Calculated properties

[PET-OMAD-S (machine-learned potential)] ordered Sn0.2Ge0.8S0.4Te0.6 (Cm, monoclinic), neutral Te vacancy (site 3 of 3), 30-atom cell, from the pure elements: formation energy = 1.90 eV
[r2SCAN+U] yttrium silver nickel oxide (YAg3Ni4O12) (Im-3, cubic): magnetisation = 0.23 T, spin polarisation at Fermi level = 100 %
[r2SCAN] BaPd2Ag10 intermetallic (Fmmm, orthorhombic): nearest neighbours (Pd–Ag) = 2.74 Å, nearest neighbours (Ag–Ag) = 2.76 Å, nearest neighbours (Ba–Ag) = 3.37 Å
[r2SCAN with the coupling to phonons] Nd2Zn2In3 (Cmcm): Sommerfeld coefficient γ in r2SCAN = 6.97 mJ/(mol K²)
[r2SCAN] Fe2GeO5 (Pmc2_1, orthorhombic), (100) facet: surface energy = 0.91 J/m²
[r2SCAN] lutetium nickel boride (Lu2Ni5B4) (C2/m, monoclinic): mass that the first step takes up as Cu = 5.1 %
[r2SCAN+U+rVV10] Cs2VCl6 (I4/mmm): magnetisation = 0.045 T
[r2SCAN] CrFe3Pt12 intermetallic (P4/mmm, tetragonal): states at the Fermi level = 0.87 per eV per atom
[r2SCAN + spin-orbit coupling] BiBaSe2F (P4/nmm, tetragonal), n-type conduction (remark: The undoped crystal's own electrons and holes change the coefficient by 10 μV/K or more up to 10¹⁹ per cm³ at 600 K and up to 10¹⁹ at 900 K, and the second set's often at heavier doping and lower temperature too. Those values hang on the gap, and on giving electrons and holes the same relaxation time. r2SCAN usually makes a gap too narrow. HSE06 gives these bands a gap of 0.54 eV): Seebeck coefficient at 600 K (doping 1e+18 per cm³) = -321 μV/K, Seebeck coefficient at 600 K (doping 1e+19 per cm³) = -311 μV/K, Seebeck coefficient at 600 K (doping 1e+20 per cm³) = -136 μV/K, Seebeck coefficient at 600 K (doping 1e+21 per cm³) = -48 μV/K
[r2SCAN] Cs3MnH5 (I4/mcm): largest spin moment within a sphere = 3.44 μB
[r2SCAN] As2Te2O9 (R-3c, rhombohedral): density = 5.60 g/cm³, energy above competing phases = 28 meV/atom, cohesive energy = 3.89 eV/atom
[r2SCAN] Ba2Mg6Zn intermetallic (C2/m, monoclinic): quadrupole coupling size (Zn) = 8.60 MHz, highest NQR line (Zn) = 2.32 MHz
[r2SCAN+rVV10] TlSeO2F (P2_1/m, monoclinic): formation energy = -1.21 eV per atom
[r2SCAN] TaBaAsO6 (P312, trigonal): volume = 14.7 Å³ per atom
[r2SCAN] Sc3HfIr2 (Pmc21): electrons per atom (filled shells, Sc 3d) = 1.8, band centre from the Fermi level (filled shells, Sc 3d) = -2.00 eV, electrons per atom (filled shells, Hf 5d) = 2.9, band centre from the Fermi level (filled shells, Hf 5d) = -2.27 eV, electrons per atom (filled shells, Ir 5d) = 8.1, band centre from the Fermi level (filled shells, Ir 5d) = -2.91 eV
[diffusion Monte Carlo on cohesion (with LDA's fixed nodes, against r2SCAN)] Ba6N3Br2F (C2/m, monoclinic): correction by diffusion Monte Carlo to the cohesive energy = -0.12 eV per atom
[r2SCAN] La2Ti2O7 (Cmc21): formation energy = -3.63 eV per atom
[r2SCAN+rVV10] tantalum niobium zirconium lanthanum oxide glass (Ta0.66Nb0.18Zr0.11La0.05O2.395) (remark: a learned potential made the glass): harmonic heat capacity (500 K) = 0.389 J/(g K), harmonic heat capacity (600 K) = 0.403 J/(g K)
[r2SCAN] KI2F12H (I4/mcm, tetragonal): volume = 15.9 Å³ per atom; vs measured: volume = 15.53 Å³/atom (113 K, diffraction)
[r2SCAN] Rh4AuPb3 intermetallic (P4/mmm, tetragonal): density of states within about 0.2 eV of the Fermi level = 0.392 states/eV per atom
[r2SCAN+rVV10] Tl2SHCl (P2_1/m, monoclinic): band centre from the valence band top (filled shells, S 3p) = -2.45 eV, electrons per atom (filled shells, Cl 3p) = 5.4, band centre from the valence band top (filled shells, Cl 3p) = -2.50 eV
[PBEsol] Nb2W5 (R-3m): bulk modulus = 280 GPa
[r2SCAN] platinum tin silicide (PtSnSi) (R-3m, rhombohedral): bulk modulus = 88 GPa
[r2SCAN] chalcopyrite copper thiogallate (remark: doubtful: two programs disagree under PBEsol): theoretical band gap = 1.25 eV; vs measured: band gap = 2.4 eV (chalcopyrite, 300 K)